Simulation summary

| Compound | Symmetry | Theory | Atomic volume [Å³ per atom] | measured |
|---|---|---|---|---|
| Sr2Bi3 | Immm | r2SCAN | 35.7 | Sr2Bi3 (Pnna): volume = 35.03 Å³/atom (diffraction) |
| Hf2TaGe6 | No. 21 | HSE06 | 17.0 | - |